Calculated properties

Formula & Symmetry & Case & measured & Functional & Result \\
\hline
LiSnBr3 & R3c & - & - & r²SCAN+rVV10 & ΔHf -1.17 eV atom⁻¹ \\
SnGeO4 & I-4m2 & (100) plane strained biaxially by -4.5%, remaining dimensions unchanged & - & PBEsol & mean nearest-neighbour (NN) spacing 1.872 Å; shortest Ge–neighbor distance in the first coordination shell 1.823 Å; first-shell Ge bond distance (max.) 1.953 Å \\
Li4NbO2F3 & P63/mmc & - & - & r²SCAN+rVV10 & magnetic moment per atom 0.00 Bohr magnetons per atom \\
K2Au intermetallic & I4/mcm & - & - & r2SCAN & theoretical density 3.76 g/cc; atomisation energy per atom 1.91 eV atom⁻¹; total density of states (TDOS) at EF 0.42 per eV per atom \\
Rb6O2Te & P-31m & - & - & r²SCAN+rVV10 & calculated direct band gap 1.05 eV \\
InAlN2 (indium aluminum nitride) & P3m1 & - & Al0.5In0.5N (alloy, wurtzite, P63mc): optical gap = 2.56 eV (film, sputtered on sapphire, degenerate n-type 10^20-10^21 cm-3, Burstein-Moss shifted) & WC & calculated bandgap energy 0.91 eV \\
alpha-Pb3SO6 & - & 2D sheet, 2-layer & - & rev-vdW-DF2 & cleavage energy Ecl 0.66 J/m^2 \\
w-boron nitride & P63mc & under 6 GPa & BN (hexagonal (layered), P63/mmc): smallest direct gap = 6.42 eV (film, 300 K, photocurrent excitation spectroscopy) & non-SCC DFTB (tight binding) & calculated Eg^dir 8.985 eV \\
PbAl2S4 (lead aluminum sulfide) & I-4 & - & - & r²SCAN+rVV10 & cell volume per atom 23.6 Å³/atom \\
rock-salt ScN & Fm-3m & - & volume = 11.46 Å³/atom (diffraction) & PBE & cell volume per atom 11.5 Å³/atom \\
B-doped Pd Σ11(113) grain boundary & - & - & - & VASP (PBEsol) & grain boundary energy (GBE) 0.078 J/m^2; solute segregation energy -0.681 eV per solute; segregation energy E_seg of the most weakly bound solute atom -0.681 eV; grain boundary excess length 0.261 Å \\
tetradymite-type Bi2TeSe2 & - & - & formation enthalpy = -128 kJ/mol & rev-vdW-DF2 & ΔHf -0.30 eV atom⁻¹ \\
Li3ScBi2 intermetallic & I-42d & - & - & r²SCAN+rVV10 & cell volume per atom 25.4 Å³/atom \\
LiF & Fm-3m & at 4.5 GPa & LiF (Fm-3m) at ambient pressure: band gap = 13.6 eV (direct, at zone centre) & PBEsol & calculated Eg^dir 9.482 eV \\
Ca2NH & R-3m & - & - & PBEsol & theoretical density 2.539 g/cc; mean nearest-neighbour (NN) spacing 2.443 Å; unit-cell edge length a 3.528 Å; unit cell dimension c 17.32 Å; ⟨d⟩ from the Ca site to its 6 NNs 2.502 Å \\
Y2Co2ZnSi3 (yttrium cobalt zinc silicide) & Amm2 & - & - & r2SCAN & theoretical density 5.71 g/cc; atomisation energy per atom 4.87 eV atom⁻¹; total density of states (TDOS) at EF 0.45 per eV per atom \\
L12 Ag3In & - & (001) plane strained biaxially by -1.5%, remaining dimensions unchanged & - & r2SCAN & lowest zone-center optical phonon frequency (negative if imaginary) 95.92 cm-1 \\
Lu2MnPt2 intermetallic & Immm & - & - & PBEsol & cell volume per atom 19.2 Å³/atom \\
WC-type niobium(III) nitride & - & - & volume = 10.44 Å³/atom (diffraction) & PBE & cell volume per atom 10.9 Å³/atom \\
RaRh & P63/mmc & - & - & r2SCAN & magnetic moment per atom 0.00 Bohr magnetons per atom \\
Ga6S7 (gallium sulfide) & P3m1 & - & - & HSE06 & magnetic moment per atom 0.00 Bohr magnetons per atom \\
SiGe & P-3m1 & under biaxial strain of +1% in the (0001) plane & - & r2SCAN & strain component in the direction normal to (0001) -0.247 % \\
TaNbSi & P3m1 & - & - & PBEsol & cell volume per atom 17.2 Å³/atom \\
rock-salt CaS & Fm-3m & -0.75% biaxial strain in the (001) plane & - & PBEsol & hole eff. mass (directional harmonic avg.) 0.469 m_e; polycrystalline shear modulus in the Voigt-Reuss-Hill approximation 43.27 GPa; aggregate Young's modulus Y (VRH) 106.2 GPa; ΔE vs. the undeformed cell 1.268 meV/atom; ⟨σ∥⟩ (tension positive) -1.218 GPa \\
antifluorite dipotassium telluride & - & under biaxial strain of +2% in the (001) plane & unstrained K2Te (Fm-3m): volume = 45.15 Å³/atom (diffraction) & PBEsol & cell volume per atom 45.0 Å³/atom \\
ThBrF3 & Pnma & - & - & HSE06 & calculated bandgap energy 5.09 eV \\
HfNbTiN3 (hafnium niobium titanium nitride) & I4mm & - & - & PBEsol & cell volume per atom 10.5 Å³/atom \\
InZnSb (indium zinc antimonide) & P4/nmm & - & - & PBEsol & lowest zone-center optical phonon frequency (negative if imaginary) 41.27 cm-1 \\
orthorhombic dicalcium silicide & Pnma & - & - & Boltzmann equation in r²SCAN & off-diagonal share of the lattice thermal conductivity at 300 K from r2SCAN Boltzmann transport 12 %; average κL (r2SCAN, 300 K) 2.4 W/m·K; r2SCAN Boltzmann-transport lattice thermal conductivity anisotropy (highest/lowest direction) at 300 K 1.14; lattice thermal conductivity along the least conductive direction at 300 K (BTE, r2SCAN) 2.23 W/m·K; r2SCAN Boltzmann-equation mean phonon linewidth relative to frequency at 300 K 2.2 % \\
BPS4 & I-4 & - & - & r2SCAN & hole eff. mass (directional harmonic avg.) 0.557 m_e \\
cesium hexaiodotellurate(IV) (Cs2TeI6) & Fm-3m & under 2 GPa & Cs2TeI6 (Fm-3m) at ambient pressure: band gap = 1.5 eV (indirect) & GLLB-SC & calculated bandgap energy 1.91 eV \\
Ca2BiI (calcium bismuth iodide) & R-3m & - & - & r2SCAN & theoretical density 4.80 g/cc; atomisation energy per atom 3.29 eV atom⁻¹ \\